Simulation summary

SrLu2O4 [Pnma], site: Sr
functional: PBEsol, at the ground state's structure
estimated depth of Ce³⁺'s 5d level below the conduction band: 0.82 eV

Sr$_3$Ni$_3$Ga$_4$ [R3m]
functional: DFT (r2SCAN)
interband ε2 (3 eV): 8.8
interband ε2 (5 eV): 4.8

Hf$_2$MnGa$_3$ [P6$_3$/mmc]
functional: DFT (r2SCAN)
largest spin moment within a sphere: 3.36 μB
best other order less best altermagnet: -80 meV per magnetic atom

V$_2$OS$_2$ [I4/mmm]
functional: r2SCAN+D4
volume: 16 Å³ per atom

Fm-3m BaF2(111) on Fm-3m Cs2SnCl6(111)
functional: r2SCAN+rVV10
work of separation: 0.273 J/m²
shortest distance across: 2.81 Å
interface dipole: 0.335 eV

ZrP$_2$O$_7$ [Pnnm], Mn$_{Zr}$ center
functional: r2SCAN with HSE06 band edges
remark: further charges may be stable; The perfect crystal gains by a distortion that a defect or a carrier set off in another calculation, so it is probably unstable at 0 K, and these numbers are for the undistorted form
transition level above valence band (0/-1): 2.29 eV
transition level below conduction band (0/-1): 3.78 eV
transition level above valence band (-1/-2): 3.50 eV
transition level below conduction band (-1/-2): 2.57 eV

Sr2Nb2O7 [Cmcm]
functional: DFT (r2SCAN)
bulk modulus: 124 GPa

Sc2In3GaN6 [C2/m], neutral N vacancy (next to 4 In and 2 Sc), 36-atom cell, from the pure elements
functional: hybrid DFT (HSE06)
remark: doubtful: it includes the strain energy of another functional's geometry
formation energy: 2.4 eV

Mg5Ga4Sn [P4/mmm]
functional: DFT (r2SCAN)
absorption of a small sphere in water (400 to 700 nm): 9.2 μm²/μm³
absorption of a small sphere in water (700 to 1350 nm): 1.9 μm²/μm³

Ba$_7$Mn$_8$V$_2$O$_{10}$F$_{23}$ [Cmmm]
functional: r2SCAN+U
site moments (V): 0.14 μB

TiNb5NiPt [Pmm2], -0.75% biaxial strain in the (100) plane
functional: DFT-PBEsol
density of states within about 0.2 eV of the Fermi level: 0.807 states/eV per atom
energy relative to the unstrained cell: 2.410 meV/atom
mean in-plane stress, positive in tension: -3.254 GPa

CaSn$_4$Se$_6$ [P1]
functional: r2SCAN+rVV10
density: 5.24 g/cm³

LaSn2 [Cmcm]
functional: DFT (r2SCAN)
elastic constant (C11): 91.7 GPa
elastic constant (C12): 47.7 GPa
elastic constant (C13): 44.4 GPa
elastic constant (C22): 45.9 GPa
elastic constant (C23): 37.8 GPa
elastic constant (C33): 105 GPa

C$_4$H$_4$Cl$_2$ [P$\bar{1}$]
functional: rSCAN
hole mass (harmonic mean over directions): 3.481 m_e

Ac2Na3Se6U [#12]
functional: r2SCAN+rVV10
electron mass (along b): 0.32 m_e
electron mass (at 8° from the normal to the ab plane): 0.52 m_e
electron mass (at 8° from a): 0.72 m_e

ZnInGaS4 [I-4]
functional: hybrid DFT (HSE06)
calculated smallest direct gap: 2.859 eV
hole mass (harmonic mean over directions): 0.515 m_e

crednerite CuMnO$_2$
functional: hybrid DFT (HSE06)
highest vibration at Γ, without the longitudinal shift, in HSE06: 711 cm⁻¹
scattering efficiency of the strongest Raman line above 50 cm⁻¹ in HSE06: 899.0 10⁻⁹ per cm and steradian
scattering efficiency of all the Raman lines above 50 cm⁻¹, longitudinal ones aside, in HSE06: 1366.9 10⁻⁹ per cm and steradian
share of the strongest Raman line in the spectrum's area, in HSE06: 66 %
frequency of the strongest Raman line in HSE06: 711 cm⁻¹
expt.: highest zone-centre phonon = 688.7 cm⁻¹ (powder, Raman scattering)

anti-Ruddlesden-Popper Ca$_4$Sb$_2$O, Fe$_{Ca}$ center, site 4c at 0 0.5 0
functional: r2SCAN+rVV10 with HSE06 band edges
emission width at 300 K (hole capture at charge -1): 0.37 eV

KPb$_2$Br$_5$ [I4/mcm], p-type transport
functional: HSE06 + spin-orbit coupling
Seebeck coefficient at 300 K (doping 1e+18 per cm³): 707 μV/K
Seebeck coefficient at 300 K (doping 1e+19 per cm³): 509 μV/K
Seebeck coefficient at 300 K (doping 1e+20 per cm³): 312 μV/K
Seebeck coefficient at 300 K (doping 1e+21 per cm³): 127 μV/K

C$_2$H$_2$N$_4$O$_{12}$ [P2$_1$/c], +1.2% biaxial strain in the (010) plane
functional: HSE06+D3(BJ)
calculated smallest direct gap: 5.977 eV

CsNi$_3$Ag$_5$ [P3]
functional: DFT (r2SCAN)
formation energy: 0.1 eV per atom

La$_4$Ru$_{12}$Rh$_3$SbAs$_{48}$ [R$\bar{3}$]
functional: DFT (r2SCAN)
magnetic moment: 0.0 μB per atom

SbS [P$\bar{3}$m1], +2.25% shear strain between [11-20] and [0001]
functional: r2SCAN+D3(BJ)
lowest optical phonon at the zone centre (negative if imaginary): 12.68 cm⁻¹

(110) L21 Ni$_2$VAl surface, Ni$_2$VAl termination above Ni$_2$VAl
functional: DFT (r2SCAN)
tensile surface stress averaged over directions: 2.9 N/m